According to PBEsol+SOC, LaAg$_{2}$Al$_{2}$ in I4/mmm has a density of states N(E) averaged over approximately E$_{F}$ ± 0.2 eV of 0.638 states/eV per atom. According to r2SCAN meta-GGA, TaV$_{2}$N in C2/m has a density of states N(E) averaged over approximately E$_{F}$ ± 0.2 eV of 0.507 states/eV per atom and a mean Fermi velocity ⟨v$_{F}$⟩ of 3.475 10⁵ m/s. According to HSEsol, the (110) face of L21 Zr$_{2}$TiAl (9.5 Å thick) has a density of states N(E) averaged over approximately E$_{F}$ ± 0.2 eV of 0.647 states/eV per atom, a spin polarization near E$_{F}$ of -21.77 % and a maximum local spin moment of 1.822 μB. According to BLYP, the (11$\bar{2}$0) face of Pt$_{2}$Zn$_{4}$AlSi in P$\bar{6}$m2 (6.3 Å thick) has a density of states N(E) averaged over approximately E$_{F}$ ± 0.2 eV of 0.331 states/eV per atom. According to r2SCAN meta-GGA, Nb$_{2}$Ru in I4/mcm (lattice fixed to that of Nb$_{2}$Fe) has a density of states N(E) averaged over approximately E$_{F}$ ± 0.2 eV of 0.946 states/eV per atom. At the DFT (PBEsol) level, the (110) face of IrRh in Pmmn (8.8 Å thick) shows a density of states N(E) averaged over approximately E$_{F}$ ± 0.2 eV of 1.271 states/eV per atom. According to r2SCAN meta-GGA, K$_{4}$PdP$_{2}$ in R$\bar{3}$m has a density of states N(E) averaged over approximately E$_{F}$ ± 0.2 eV of 0.930 states/eV per atom. At the r²SCAN+rVV10 level, FeGa2Al6 in P-62m shows a density of states N(E) averaged over approximately E$_{F}$ ± 0.2 eV of 0.257 states/eV per atom, a spin polarization near E$_{F}$ of 11.29 % and a maximum local spin moment of 0.719 μB. At the DFT-LDA level, TaPd$_{2}$ in Immm shows a density of states N(E) averaged over approximately E$_{F}$ ± 0.2 eV of 0.560 states/eV per atom and a mean Fermi velocity ⟨v$_{F}$⟩ of 5.554 10⁵ m/s. At the HSE06 hybrid DFT level, CaLa$_{2}$Au in R$\bar{3}$m shows a density of states N(E) averaged over approximately E$_{F}$ ± 0.2 eV of 1.149 states/eV per atom, a mean Fermi velocity ⟨v$_{F}$⟩ of 2.556 10⁵ m/s, a shear modulus (VRH average) of 5.95 GPa, a polycrystalline Young's modulus (Hill) of 16.28 GPa, an elastic stiffness c11 of 29.62 GPa and an elastic stiffness c12 of 16.03 GPa. According to DFT-LDA, Ag2Au in I4/mmm (on the lattice of Pd2Au) has a density of states N(E) averaged over approximately E$_{F}$ ± 0.2 eV of 0.251 states/eV per atom and a mean Fermi velocity ⟨v$_{F}$⟩ of 12.60 10⁵ m/s. At the r2SCAN meta-GGA level, WMoSi$_{2}$C$_{4}$ in P3m1 (-1% uniaxial strain parallel to [0001]) shows a density of states N(E) averaged over approximately E$_{F}$ ± 0.2 eV of 0.367 states/eV per atom, a strain energy per atom of 1.507 meV per atom and a uniaxial stress (tension positive) of -4.283 GPa. According to DFT-LDA, ZrMoSe$_{2}$Te$_{2}$ in P2/m has a density of states N(E) averaged over approximately E$_{F}$ ± 0.2 eV of 0.685 states/eV per atom and a maximum local spin moment of 0.000 μB. According to HSE12, MgAgSe$_{2}$O$_{6}$ in C2/m (+1.2% uniaxial strain parallel to [100]) has a density of states N(E) averaged over approximately E$_{F}$ ± 0.2 eV of 0.141 states/eV per atom, a strain energy per atom of 0.180 meV per atom and a uniaxial stress (tension positive) of 0.347 GPa. According to r2SCAN meta-GGA, AuPd$_{3}$ in I4/mmm (lattice fixed to that of AuCu$_{3}$) has a density of states N(E) averaged over approximately E$_{F}$ ± 0.2 eV of 1.205 states/eV per atom, a mean Fermi velocity ⟨v$_{F}$⟩ of 3.156 10⁵ m/s, a Drude plasma energy ħω_p averaged over directions of 6.322 eV, an unscreened plasma energy in the basal plane of 6.567 eV, a Drude ħω_p (c-axis component) of 5.800 eV and a ρ$_{0λ}$ averaged over transport directions of 6.699 10⁻¹⁶ Ω m². According to LDA+SOC, HfSnSe3Te in P3m1 has a density of states N(E) averaged over approximately E$_{F}$ ± 0.2 eV of 0.144 states/eV per atom. At the r²SCAN+SOC level, delta-AuSn shows a density of states N(E) averaged over approximately E$_{F}$ ± 0.2 eV of 0.318 states/eV per atom and a mean Fermi velocity ⟨v$_{F}$⟩ of 11.33 10⁵ m/s. According to r²SCAN+D3(BJ), 1T-NbSe2 in P-3m1 (at 8 GPa) has a density of states N(E) averaged over approximately E$_{F}$ ± 0.2 eV of 0.493 states/eV per atom and a mean Fermi velocity ⟨v$_{F}$⟩ of 5.571 10⁵ m/s. At the DFT (PBEsol) level, Sr$_{3}$LaAg$_{4}$ in R$\bar{3}$m shows a density of states N(E) averaged over approximately E$_{F}$ ± 0.2 eV of 0.758 states/eV per atom. According to r²SCAN+SOC, Rb4PbP2 in R-3m has a density of states N(E) averaged over approximately E$_{F}$ ± 0.2 eV of 1.137 states/eV per atom. At the DFT (PBEsol) level, the (110) surface of MnRuCoSi in F-43m (6.1 Å film) shows a density of states N(E) averaged over approximately E$_{F}$ ± 0.2 eV of 0.901 states/eV per atom, a spin polarization near E$_{F}$ of 17.29 % and a maximum local spin moment of 3.236 μB. At the HSE06 hybrid DFT level, Nb4TaC5 in I4/m shows a density of states N(E) averaged over approximately E$_{F}$ ± 0.2 eV of 0.298 states/eV per atom. At the DFT-LDA level, UPSe in P4/nmm shows a density of states N(E) averaged over approximately E$_{F}$ ± 0.2 eV of 2.098 states/eV per atom, a spin polarization near E$_{F}$ of 74.36 % and a maximum local spin moment of 1.834 μB. Measurements on it find an ordered moment of 1.35 μB (for U, 4 K, neutron powder diffraction). According to r²SCAN+D3(BJ), Re$_{3}$S$_{5}$Se in P3m1 has a density of states N(E) averaged over approximately E$_{F}$ ± 0.2 eV of 0.917 states/eV per atom.